First-principles data

When LiNpSn2Br8 in P2/m is calculated with r²SCAN+U, the volume per atom is 34 Å3/atom.
We ran r²SCAN on VCrAl in P3m1 and found that its volume per atom is 14 Å3/atom.
When AlN in Fm-3m (-3% biaxial strain in the (110) plane) is calculated with SG4, the volume per atom is 8 Å3/atom. When unstrained AlN (P63mc) is measured, the volume is 10.43 Å³/atom (diffraction).
We ran r²SCAN+rVV10 on BaCuSb2Te4 in Cmcm, #63 and found that its volume per atom is 31 Å3/atom.
When NaCuMnSe2 in P3m1 is calculated with SevenNet-0 (machine-learned potential), the volume per atom is 21 Å3/atom.
When C16H14O6 in P-1 is calculated with r²SCAN+rVV10, the volume per atom is 9 Å3/atom.
When PtN2O2 in R-3m is calculated with vdW-DF-cx, the volume per atom is 13 Å3/atom.
When LiFeSiO4 in Pc, #7 is calculated with r²SCAN+U, the volume per atom is 12 Å3/atom.
We ran r²SCAN on RbBe2(BO3)F2 (rubidium beryllium borate fluoride) in R32, #155 and found that its volume per atom is 12 Å3/atom. When it is measured, the volume is 12.53 Å³/atom (293 K, diffraction).
We ran r²SCAN+U on SrFeCmRuO6 in Pc, #7 and found that its volume per atom is 12 Å3/atom.
When TaNbCuAl3 in R3m, #160 is calculated with r²SCAN, the volume per atom is 15 Å3/atom.
When Cu4Se3 in Fd-3m, #227 is calculated with r²SCAN, the volume per atom is 19 Å3/atom.
When K2PbTa2O7 in I4/mmm, #139 is calculated with r²SCAN, the volume per atom is 14 Å3/atom.
We ran PBEsol on HfTi2V6Mn3 in Immm (-2.4% biaxial strain in the (001) plane) and found that its volume per atom is 13 Å3/atom.
When LiMgAs in F-43m is calculated with r²SCAN, the volume per atom is 19 Å3/atom.
We ran PBEsol on LiAgB2S4 in I-4, #82 and found that its volume per atom is 15 Å3/atom.
We ran HSE06 on FeIn2CrO6 in Ibca and found that its volume per atom is 12 Å3/atom.
When BaSr2Cu3O6 in P4/mmm, #123 is calculated with r²SCAN, the volume per atom is 15 Å3/atom.
We ran r²SCAN+rVV10 on Ba2ZnAsP in Pmmn, #59 and found that its volume per atom is 29 Å3/atom.
When C20H16Br2 in P-1, #2 ((001) biaxial strain, ε = -1.5%) is calculated with rVV10, the volume per atom is 10 Å3/atom. When unstrained C20H16Br2 (P-1) is measured, the volume is 10.60 Å³/atom (133 K, diffraction).
We ran HISS+SOC on Hf2CuNi3Al2 in P-4m2, #115 and found that its volume per atom is 14 Å3/atom.
When Ca10CuAg in I4/mmm, #139 is calculated with HSE06, the volume per atom is 37 Å3/atom.
We ran r²SCAN on K2CuP4O12 in Cc, #9 and found that its volume per atom is 14 Å3/atom. Measurements on it find a volume of 13.70 Å³/atom (diffraction).
When RuAg in Pmma, #51 is calculated with HSEsol, the volume per atom is 15 Å3/atom.